First-principles data

compound, space group, case, observed, functional, remark, result
GaGeO3, P-31m, -, -, r²SCAN, -, mean Bader charge on gallium atoms 2.04 e; mean Bader charge on germanium atoms 1.88 e; mean Bader charge on oxygen atoms -1.31 e
LuNiSn, Pnma, -, -, r²SCAN, -, formation energy from the elements -0.7 eV atom⁻¹
Fe3Ir, I4/mmm, -, -, r²SCAN, -, magnetization 2.14 T; spin polarization at the Fermi level -43 %
Ga4AsP3, P-43m, -, -, r2SCAN shifted to the HSE06 gap, -, RI (long-wavelength limit) 3.05; optical permittivity ε_opt 9.30; refractive index n (λ = 589 nm) 3.39; direct-transition absorption onset at α = 1 × 10⁴ cm⁻¹ 2.42 eV; calculated absorption edge offset above Eg 0.48 eV; direct-transition absorption onset at α = 10 × 10⁴ cm⁻¹ 3.18 eV
Bi2AsS2, C2/m, "N on S's site, site 4i at 0.47 0 0.76, in the growth that favours it most", -, r2SCAN+rVV10 with HSE06 band edges, -, defect formation enthalpy with the Fermi energy at midgap 2.48 eV
Sr4Se3S, R-3m, V_S defect, -, DD-RSH-CAM, further charges may be stable, transition level ε(2+/1+) measured from the VBM 1.84 eV; transition level ε(2+/1+) measured down from the CBM 1.94 eV; transition level ε(1+/0) measured from the VBM 2.98 eV; transition level ε(1+/0) measured down from the CBM 0.80 eV
Sc6Si2Se3S, C2/m, -, -, r²SCAN, -, cell volume per atom 20 Å^3/atom
NO3Br, P2_12_12_1, holes in the valence band, -, HSE06 with spin–orbit coupling, -, (S²σ/τ)_max at T = 300 K 5.8 ×10¹⁰ W/(m K² s); (S²σ/τ)_max at T = 600 K 17 ×10¹⁰ W/(m K² s); (S²σ/τ)_max at T = 900 K 24 ×10¹⁰ W/(m K² s)
LaFeSb2, Pmma, -, -, r²SCAN, -, electric field gradient Vzz at Fe -2.45 ×10²¹ V/m²; ηQ(Fe) 0.54
Sr3Al2MoO9, P-3m1, -, -, r²SCAN, -, maximum phonon frequency 834 cm⁻¹; phonon band centre 364 cm⁻¹; Debye temp. (from avg. phonon frequency) 698 K; maximum phonon gap 83 cm⁻¹; zero-point energy 67.7 meV/atom; cV(298 K) 0.510 J/(g K)
SrVO2(PO4), P21/c, "(010) surface, ending in O over Sr, O and O, from the bulk band edges", -, HSE, -, surface IP 7.8 eV
Hf2Pd9Ag, P4/mmm, -, -, r²SCAN, -, C11 230 GPa; C12 151 GPa; C13 146 GPa; C33 228 GPa; C44 91.1 GPa; C66 97.4 GPa
Sc5SiS4, I4/m, -, -, rVV10, -, DOS within ~0.2 eV of EF 0.425 states/eV per atom
Ba6Mg11F34, P-1, -, -, r²SCAN, -, 5p orbital population per Ba atom (occupied states) 5.9; occupied Ba 5p band center relative to the valence band maximum -8.80 eV; 2p orbital population per F atom (occupied states) 5.8; occupied F 2p band center relative to the valence band maximum -1.74 eV
HfVTi2N4, Pmmm, -, -, PET-MAD-S 1.6 (machine-learned potential), -, cell volume per atom 10 Å^3/atom
HfNbMoAl, F-43m, -, -, r²SCAN, -, Fermi-level DOS projected onto Hf 5d orbitals (per eV per Hf atom) 0.052; Fermi-level DOS projected onto Nb 4d orbitals (per eV per Nb atom) 0.24; Fermi-level DOS projected onto Mo 4d orbitals (per eV per Mo atom) 0.056; Fermi-level DOS projected onto Al 3p orbitals (per eV per Al atom) 0.021
interfacial O occupying the As site at the Ag(110)/GaAs(110) contact, -, areal density 2.2 × 10¹⁴ cm⁻², -, HSE, an idealized interface; the same calculation in r2SCAN failed its lab check on Si and Ge, n-type SBH 0.72 eV; SBH for holes 0.63 eV
Rb5AuPoO2, P4/mmm, -, -, r2SCAN+rVV10 shifted to the HSE06 gap, -, calculated absorption edge offset above Eg 0.54 eV; direct-transition absorption onset at α = 10 × 10⁴ cm⁻¹ 3.63 eV; direct absorption coefficient at 589 nm 0.00 per μm; η_max of an ideal 0.5 μm thick solar cell (direct transitions only) 5.8 %
La2CoIrN, P4/mmm, -, -, r²SCAN, -, reflectivity (450 nm) 51 %; reflectivity (550 nm) 56 %; reflectivity (633 nm) 56 %; reflectivity (650 nm) 55 %
"a-Al2O3 covered by crystalline NbScC2, with 7 O/nm² at the interface", -, -, -, r2SCAN with HSE06 band edges, a learned potential made the glass; doubtful, Schottky barrier to the valence band 3.818 eV
Ge2SeS3, Cm, -, -, r²SCAN, signs depend on the cell's orientation, nonlinear optical coefficient d32 2.56 pm/V; nonlinear optical coefficient d11 1.94 pm/V; nonlinear optical coefficient d13 0.88 pm/V; nonlinear optical coefficient d12 0.61 pm/V; nonlinear optical coefficient d31 0.41 pm/V; nonlinear optical coefficient d33 0.36 pm/V
Cs2Sc5Th3As4Te6, R-3m, -, -, r²SCAN, with spin-orbit coupling, E_compound − E_competing phases 41 meV/atom
AuSn3Sb2, Immm, -, -, r2SCAN+rVV10, -, ρλ along the worst axis 10.9 ×10⁻¹⁶ Ω m²
Cd2ZnSe3, Cmc21, -, "Cd2ZnSe3 (alloy, P63mc): band gap 1.99 eV (295 K, photoluminescence)", HSE, -, calculated Eg 1.7 eV